DFT results

TaW2Mo3 [P4/mmm]; r²SCAN; unscreened plasma energy of free electrons 6.97 eV; least unscreened plasma energy over polarisations 6.75 eV; plasmonic quality −ε1/ε2 at 633 nm 0.09; sunlight absorbed by an opaque piece 37 %; daylight through a 10 nm film 19 %; mean interband ε2 from 800 to 2500 nm 29
AgInTeSe [Cc]; HSE06 with spin–orbit coupling; undoped conductivity over relaxation time (best conducting, 600 K) 0.0011 ×10¹⁸ per Ω m s; undoped conductivity over relaxation time (best conducting, 900 K) 0.030 ×10¹⁸ per Ω m s; undoped conductivity over relaxation time (second, 600 K) 0.00096 ×10¹⁸ per Ω m s; undoped conductivity over relaxation time (second, 900 K) 0.026 ×10¹⁸ per Ω m s; undoped conductivity over relaxation time (third, 600 K) 0.00092 ×10¹⁸ per Ω m s; undoped conductivity over relaxation time (third, 900 K) 0.025 ×10¹⁸ per Ω m s
Li₅PSe [P4/mmm]; HSE12; theoretical band gap 2.23 eV
NaGe₆As₆ [C2/m]; r²SCAN; shear modulus 14.7 GPa; Young's modulus 37.7 GPa; Poisson ratio 0.28; density 4.81 g/cm³; hydrostatic bulk modulus 25.9 GPa; universal anisotropy index 0.98
Sc₄MgAu₅ [P4/mmm]; r²SCAN; reflectance (450 nm) 33 %; reflectance (550 nm) 45 %; reflectance (633 nm) 58 %; reflectance (650 nm) 60 %
Bi2Al4O9 [Pbam], As substituting for O (site 3 of 4), 1 in 18; PBEsol; net spin moment of the cell 1 μB; largest spin moment on one atom 0.394 μB
Ca₃LaSn₁₂ [P4/mmm]; r²SCAN; volume 26.9 Å³ per atom
AgInGa₄Te₈ [C2]; r²SCAN+rVV10; mean phonon frequency (Ag) 85 cm-1; mean phonon frequency (In) 115 cm-1; mean phonon frequency (Ga) 159 cm-1; mean phonon frequency (Te) 106 cm-1
MoRu₃ [P-6m2]; revTPSS; net moment 0.00 μB per atom
Rb₂PbPuTe₄ [P2/m]; r²SCAN+rVV10; distance to the next valence band of its spin 0.12 eV
BiTe2 [C2/m], electrons; r²SCAN with spin–orbit coupling (remark: The undoped crystal's own electrons and holes change the coefficient by 10 μV/K or more up to 10¹⁸ per cm³ at 300 K, up to 10¹⁹ at 600 K and up to 10²⁰ at 900 K, and the second set's often at heavier doping and lower temperature too. Those values, of which some even have their sign reversed, hang on the gap, and on giving electrons and holes the same relaxation time. r2SCAN usually makes a gap too narrow. HSE06 gives these bands a gap of 0.15 eV); Seebeck coefficient at 300 K (doping 1e+18 per cm³) -92 μV/K; Seebeck coefficient at 300 K (doping 1e+19 per cm³) -121 μV/K; Seebeck coefficient at 300 K (doping 1e+20 per cm³) -72 μV/K; Seebeck coefficient at 300 K (doping 1e+21 per cm³) -26 μV/K
YCuZn [Cmcm], using the YPdZn cell parameters; HSE06; theoretical band gap 0.00 eV
SrSn₂Sb [P4/mmm]; r²SCAN+rVV10; field gradient Vzz (Sr) 1.99 ×10²¹ V/m²; field gradient's asymmetry (Sr) 0.00; quadrupole coupling size (Sr) 14.7 MHz; highest NQR line (Sr) 2.45 MHz; field gradient Vzz (Sn) 12.8 ×10²¹ V/m²; field gradient's asymmetry (Sn) 0.90
ScF₃ [Pm-3m]; r²SCAN; lattice constant a 4.030 Å; density 2.586 g/cm³; mean distance to the nearest neighbour 2.015 Å; mean distance from Sc to its 6 nearest neighbours 2.015 Å [experiment: a = 4.013 Å (300 K, diffraction), density = 2.5 g/cm³]
TiRhZn [P-3m1]; r²SCAN; interband ε2 (0.5 eV) 60; interband ε2 (0.75 eV) 32; interband ε2 (1 eV) 34; interband ε2 (1.25 eV) 43; interband ε2 (1.5 eV) 33; interband ε2 (2 eV) 20
Ag₂NiRhO₄ [P2/m]; r²SCAN+U; bulk modulus 146 GPa
Na [Im-3m]; PBE; lattice constant a 4.197 Å [experiment: a = 4.25 Å]
Ba₃Au₂Cu₂As₄ [P-3m1]; LDA; density of states within about 0.4 eV of the Fermi level 0.442 states/eV per atom
Ba₂TiS₄ [Pnma], S monovacancy, Wyckoff 8d, x = 0.17, y = 0.51, z = 0.65; r²SCAN+rVV10 with HSE06 band edges (remark: further charges may be stable; From another starting structure this defect rearranged the whole cell, so a lower form exists, its energies are upper limits, and its levels may be wrong); emission width at 300 K (electron capture at charge +2) 0.41 eV
Zn₂NCl [Pna2₁]; HSE06; theoretical least direct gap 3.56 eV; density 4.27 g/cm³; energy above competing phases -67 meV/atom [experiment: band gap = 3.21 eV]
ZrReSi [P-62m]; r²SCAN; states at Fermi level with spin-orbit coupling 0.27 per eV per atom
TiNb₆Rh [Cmmm]; r²SCAN; field gradient Vzz (Ti) 3.71 ×10²¹ V/m²; field gradient's asymmetry (Ti) 0.33; quadrupole coupling size (Ti) 22.2 MHz; highest NQR line (Ti) 4.70 MHz; field gradient Vzz (Rh) 0.73 ×10²¹ V/m²; field gradient's asymmetry (Rh) 0.82
Ir₂Zn₅Ga [Immm]; r²SCAN; colour CIELAB (L*) 75; colour CIELAB (a*) 1; colour CIELAB (b*) 5; colour CIELAB (C*) 5
ordered In₀.₇₅Ga₀.₂₅N [P3m1]; PBEsol; volume 14.5 Å³ per atom